Measured properties

As measured, LiH2BrO (Cmcm, Z = 8, powder, diffraction) is found to have a unit cell volume of 512.1 Å³.
KB3H12N2 (Cmcm, Z = 4, 298 K, diffraction) was studied experimentally, and its unit cell volume equals 670.7 Å³.
V (Im-3m, 2 atoms per cell, 298 K) was studied experimentally, and its unit cell volume equals 27.74 Å³.
As measured, ZrSiO4 (I41/a, 24 atoms per cell) is found to have a unit cell volume of 235.8 Å³.
InSb (F-43m, Z = 4, diffraction) was studied experimentally, and its unit cell volume equals 270.8 Å³.
As measured, Ba6Ni25S27 (Pm-3m, 58 atoms per cell, diffraction) is found to have a unit cell volume of 1017 Å³.
C3H5O2N2 (P-1, Z = 4, 293 K, diffraction) was studied experimentally, and its unit cell volume equals 449.9 Å³.
As measured, Lu2FeS4 (Fd-3m, 56 atoms per cell, diffraction) is found to have a unit cell volume of 1262 Å³.
KMgF3 (cubic perovskite, Pm-3m, 5 atoms per cell) was studied experimentally, and its unit cell volume equals 64.38 Å³.
As measured, NaZnP2HClO7 (P41212, Z = 8, diffraction) is found to have a unit cell volume of 1213 Å³.
PdTe2 (CdI2 type, P-3m1, Z = 1) was studied experimentally, and its unit cell volume equals 72.34 Å³.
As measured, TbCrO4 (I41/amd, 24 atoms per cell, diffraction) is found to have a unit cell volume of 323.6 Å³.
As measured, Li2Ca (P63/mmc, Z = 4, diffraction) is found to have a unit cell volume of 347.7 Å³.
K3Nb3Si2O13 (P-62m, Z = 2, diffraction) was studied experimentally, and its unit cell volume equals 568.1 Å³.
As measured, C4H5O2N3 (Pnma, 56 atoms per cell, 293 K, diffraction) is found to have a unit cell volume of 573.9 Å³.
UB4 (P4/mbm, 20 atoms per cell, diffraction) was studied experimentally, and its unit cell volume equals 199.2 Å³.
As measured, ZrAg (B11, P4/nmm, Z = 2) is found to have a unit cell volume of 79.55 Å³.
C12H12CuN10O6 (P-1, Z = 1, 173 K, diffraction) was studied experimentally, and its unit cell volume equals 424 Å³.
BiClO (P4/nmm, 6 atoms per cell, 293 K, diffraction) was studied experimentally, and its unit cell volume equals 110.9 Å³.
RhSb3 (skutterudite, Im-3, 32 atoms per cell) was studied experimentally, and its unit cell volume equals 785.2 Å³.
As measured, Re3C6O6F11 (Pnma, 104 atoms per cell, diffraction) is found to have a unit cell volume of 1703 Å³.
As measured, Y2Mo3O12 (Pba2, 68 atoms per cell, 293 K, diffraction) is found to have a unit cell volume of 1124 Å³.
As measured, SmMnB4 (Pbam, Z = 4, diffraction) is found to have a unit cell volume of 240.4 Å³.
As measured, TiO2 (TiO2-H (hollandite), I4/m, 24 atoms per cell) is found to have a unit cell volume of 307.8 Å³.